Simulation summary

- C3H6F3O3SSe2 (P-1): r2SCAN+rVV10 volume per atom 12 A^3/atom [experimental value: volume 12.73 Å³/atom (173 K, diffraction)]
- NbCuCo4 (#216): HSEsol electronic DOS in a window of about ±0.2 eV centered on the Fermi energy 0.447 states/eV per atom, spin polarization near the Fermi level -26.30 %, highest spin magnetic moment among all atomic sites 2.009 Bohr magnetons
- SrGe5 (#74): r2SCAN color coordinate L* 83, CIE 1976 a* coordinate 0.00, CIELAB b* (+ yellow, − blue) 0.00, chroma in the CIE L*a*b* colour space 0.00
- Ca2MgO3 (P-3m1): r2SCAN hole effective mass (harmonic mean over directions) 0.945 mₑ
- K2IrVO6 (#225): r2SCAN net magnetization 0.2 μB/atom
- Ga2O3, neutral O vacancy (on the site with bonds of Ga 1.84, Ga 1.84, Ga 1.94 Å), β-phase, charge 0: RPA+ on HSE06's orbitals (remark: this method missed its lab check) formation energy relative to ½ O2(g) 4.60 eV
- A-type lutetia: r2SCAN K/G 3.36, longitudinal wave velocity 4.72 km s⁻¹, transverse wave speed cT 2.18 km s⁻¹, mean acoustic wave velocity 2.46 km s⁻¹, TD 314 K, lower limit of lattice thermal conductivity 0.93 W/(m·K) [experimental value: Lu2O3 (Mn2O3 type, Ia-3): longitudinal speed of sound 5.073 km/s (polycrystal, 293 K, 96% dense, resonance), transverse speed of sound 2.772 km/s (polycrystal, 293 K, 96% dense, resonance), Debye temperature 376.1 K (polycrystal, 293 K, from elastic constants, 96% dense)]
- Hf2V3Ge4 (#14): r2SCAN average volume of hafnium atoms by Bader partitioning 14.3 Å3, average volume of vanadium atoms by Bader partitioning 11.2 Å3, average volume of germanium atoms by Bader partitioning 19.4 Å3
- SrPa4O10 (I4/mmm): r2SCAN μ0M 0.11 T, spin polarization at the Fermi level 78 %
- Cu2CoB2O6 (#14): r2SCAN+U and HSE06 ε∞ 3.58, ionic dielectric constant 3.52, RI 1.89, birefringence 0.236, R (below Eg) 0.095, αel 12.1 Å³ per formula unit
- Cs2Pr2NpSe6 (#12): r2SCAN+rVV10 maximum atomic-sphere spin moment excluding 4f moments 3.06 Bohr magnetons
- C9H7As3 (#2): r2SCAN (remark: doubtful) effective mass of electrons 1.36 mₑ
- C14H12N2O4S (#4): HSE06 calculated min. direct gap 3.19 eV, bandgap calculated with spin–orbit coupling (SOC) 3.17 eV
- ordered Cs0.5Rb0.5CuSb0.5P0.5 (#164): PET-OMat-S (machine-learned potential) lowest zone-center optical phonon frequency (negative if imaginary) 19.14 cm^-1
- CaBi2S4, neutral Bi vacancy in a sheet, 28-site supercell: LDA (remark: doubtful) EA 5.3 eV
- amorphous Ta61Si39 oxide: r2SCAN+rVV10 (remark: a learned potential made the glass) density 5.426 g cm⁻³, Young's modulus 77.921 GPa, avg. CN of cations 4.870, avg. bond length 1.834 angstrom, energy of formation ΔEf -2.990 eV atom⁻¹